First-principles data

At the r2SCAN level, CsKCeF6 (space group No. 163) shows an energy above hull of 56 meV/atom, a cohesive energy of 4.77 eV/atom and a density of 3.21 g/cm³.

At the r2SCAN+rVV10 level, SeI2 (space group No. 227) shows an energy above hull of 163 meV/atom, a cohesive energy of 1.71 eV/atom, a density of 2.16 g/cm³ and a formation energy with spin-orbit coupling of 0.155 eV/atom.

At the r2SCAN level, GeSi (space group C2/m) shows an energy above hull of 54 meV/atom, a cohesive energy of 4.22 eV/atom and a density of 3.82 g/cm³.

According to r2SCAN+rVV10, C22H8I2O2 (space group No. 14) has an energy above hull of 214 meV/atom, a cohesive energy of 5.81 eV/atom, a density of 2.43 g/cm³ and a formation energy with spin-orbit coupling of -0.016 eV/atom.

According to r2SCAN+rVV10, TlAcI (space group No. 164) has an energy above hull of 0.0 meV/atom, a cohesive energy of 3.66 eV/atom, a density of 7.82 g/cm³ and a formation energy with spin-orbit coupling of -1.136 eV/atom.

According to r2SCAN+U, NiPu2O8 (space group No. 12) has an energy above hull of 256 meV/atom and a density of 8.19 g/cm³.

According to r2SCAN+U, Tl2SrPuCl8 (space group P-1) has an energy above hull of 68 meV/atom and a density of 4.09 g/cm³.

According to r2SCAN+rVV10, TlYSiS4 (space group No. 19) has an energy above hull of 0.0 meV/atom, a cohesive energy of 4.77 eV/atom, a density of 4.39 g/cm³ and a formation energy with spin-orbit coupling of -1.341 eV/atom.

According to r2SCAN+rVV10, CrSe3 (space group No. 14) has an energy above hull of 4 meV/atom, a cohesive energy of 3.48 eV/atom and a density of 5.40 g/cm³.

At the r2SCAN+rVV10 level, C11H9NO2 (space group No. 2) shows an energy above hull of 225 meV/atom, a cohesive energy of 5.20 eV/atom and a density of 1.48 g/cm³.

At the r2SCAN+U level, NaBiMnF6 (space group No. 163) shows an energy above hull of 41 meV/atom, a density of 4.99 g/cm³ and a formation energy with spin-orbit coupling of -2.727 eV/atom.

According to r2SCAN+rVV10, AcI2F (space group No. 160) has an energy above hull of 0.0 meV/atom, a cohesive energy of 4.71 eV/atom, a density of 6.18 g/cm³ and a formation energy with spin-orbit coupling of -2.783 eV/atom.

At the r2SCAN+U+rVV10 level, CsCoBr4 (space group No. 98) shows an energy above hull of 182 meV/atom and a density of 3.35 g/cm³.

At the r2SCAN level, Rb2XeF8 (space group Imm2) shows an energy above hull of 0.0 meV/atom, a cohesive energy of 2.40 eV/atom, a density of 3.92 g/cm³ and a formation energy with spin-orbit coupling of -1.618 eV/atom.

As measured, Cs2PuCl6 (P-3m1) has a formation enthalpy of -1982 kJ/mol (single crystal, 298.15 K). At the r2SCAN+rVV10 level, Cs2PuCl6 (space group No. 164) shows an energy above hull of 0.0 meV/atom, a cohesive energy of 3.81 eV/atom, a density of 4.24 g/cm³ and a formation energy with spin-orbit coupling of -2.368 eV/atom.

Measurements on GdVO3 (Pnma) find a density of 7.41 g/cm³ (perovskite, from unit-cell volume). According to r2SCAN+U, orthorhombic GdVO3 has an energy above hull of 0.0 meV/atom and a density of 7.38 g/cm³.

At the r2SCAN+rVV10 level, K2SiSeS2 (space group No. 12) shows an energy above hull of 3 meV/atom, a cohesive energy of 3.84 eV/atom and a density of 2.47 g/cm³.

According to r2SCAN+U, Y2CrTiO6 (space group No. 14) has an energy above hull of 24 meV/atom and a density of 5.50 g/cm³.

At the r2SCAN+U+rVV10 level, NiTeI2 (space group No. 11) (remark: One compound that might be among its lowest competing phases, Ni23Te42 (from the Materials Project, space group P-1, with 65 atoms in its primitive cell), went uncalculated, so the energy above the hull may be too low) shows an energy above hull of 138 meV/atom.

According to r2SCAN, Sr3HfTi2O9 (space group No. 164) has an energy above hull of 18 meV/atom, a cohesive energy of 6.61 eV/atom, a density of 6.00 g/cm³ and a formation energy with spin-orbit coupling of -3.501 eV/atom.

At the r2SCAN+rVV10 level, Ba4CaS5 (space group No. 166) shows an energy above hull of 33 meV/atom, a cohesive energy of 5.07 eV/atom and a density of 4.08 g/cm³.

According to r2SCAN+rVV10, Na2InAlS4 (space group I-4) has an energy above hull of 36 meV/atom, a cohesive energy of 3.85 eV/atom and a density of 2.75 g/cm³.

At the r2SCAN level, LiSrCuO2 (space group No. 13) shows an energy above hull of 92 meV/atom, a cohesive energy of 4.48 eV/atom and a density of 4.74 g/cm³.

According to r2SCAN, TlSc(SO4)2 (space group No. 164) has an energy above hull of 9 meV/atom, a cohesive energy of 4.90 eV/atom, a density of 3.84 g/cm³ and a formation energy with spin-orbit coupling of -1.984 eV/atom.